First-principles data

Task: estimate the PBE0 result for erbium aluminum garnet (space group Ia-3d) (remark: 4f levels left out).
Answer: computed minimum direct band gap 7.22 eV

Q: What does hybrid DFT (HSE06) give for CaCsHCl2 (space group P4/mmm)?
A: The computed minimum direct band gap is 4.92 eV and the computed Eg^SOC is 4.68 eV.

Task: estimate the hybrid DFT (HSE06) result for K6Ti2O7 (space group P21/c).
Answer: computed minimum direct band gap 5.04 eV and computed Eg^SOC 5.03 eV

Q: What does hybrid DFT (HSE06) give for mercurous tungstate (space group C2/c)?
A: The computed minimum direct band gap is 3.14 eV, the computed Eg^SOC is 2.99 eV, the calculated density is 9.17 g/cm3 and the energy above the lowest-energy combination of other phases is -30 meV/atom.

Task: estimate the hybrid DFT (HSE06) result for WNaKBr6 (space group P-31c).
Answer: computed minimum direct band gap 1.26 eV

Task: estimate the DFT (r2SCAN) result for open-framework silicon (Si24).
Answer: computed minimum direct band gap 0.78 eV
Experimentally, Si (Cmcm) has a smallest direct gap of 1.39 eV (powder, optical absorption edge).

Q: What does hybrid DFT (HSE06) give for Mn2CoSr4O9 (space group P1)?
A: The computed minimum direct band gap is 3.59 eV.

Task: estimate the DFT (r2SCAN) result for cubic magnesium peroxide.
Answer: computed minimum direct band gap 4.82 eV
Measurements on MgO2 (Pa-3) find an optical gap of 4.41 eV (nanostructure, UV-Vis absorption).